Calculated properties

At the r2SCAN+rVV10 level, 2H-molybdenum diselenide (P63/mmc, No. 194) shows an average linear thermal expansion coefficient at 100 K of 5.5 ×10⁻⁶ K⁻¹, an average linear thermal expansion coefficient at 200 K of 7.5 ×10⁻⁶ K⁻¹, an average linear thermal expansion coefficient at room temperature of 8.0 ×10⁻⁶ K⁻¹, an average linear thermal expansion coefficient at 400 K of 8.2 ×10⁻⁶ K⁻¹, an average linear thermal expansion coefficient at 500 K of 8.4 ×10⁻⁶ K⁻¹ and an average linear thermal expansion coefficient at 700 K of 8.5 ×10⁻⁶ K⁻¹. Experiment gives it a linear thermal expansion coefficient of 7.2 10⁻⁶/K (in the basal plane, 293 to 1073 K, X-ray diffraction).

According to DFT (r2SCAN), ordered Mg0.75Zn0.25O (Cm, No. 8) has an average linear thermal expansion coefficient at 1000 K of 7.4 ×10⁻⁶ K⁻¹ and an average linear thermal expansion coefficient at 1300 K of 7.5 ×10⁻⁶ K⁻¹.

At the DFT (r2SCAN) level, Sc5Ge3 (P63/mcm, No. 193) shows an average linear thermal expansion coefficient at 100 K of 6.6 ×10⁻⁶ K⁻¹, an average linear thermal expansion coefficient at 200 K of 9.8 ×10⁻⁶ K⁻¹, an average linear thermal expansion coefficient at room temperature of 10.7 ×10⁻⁶ K⁻¹, an average linear thermal expansion coefficient at 400 K of 11.1 ×10⁻⁶ K⁻¹, an average linear thermal expansion coefficient at 500 K of 11.3 ×10⁻⁶ K⁻¹ and an average linear thermal expansion coefficient at 700 K of 11.6 ×10⁻⁶ K⁻¹.

According to DFT (r2SCAN), L12 VPt3 has an average linear thermal expansion coefficient at 1000 K of 9.2 ×10⁻⁶ K⁻¹ and an average linear thermal expansion coefficient at 1300 K of 9.2 ×10⁻⁶ K⁻¹.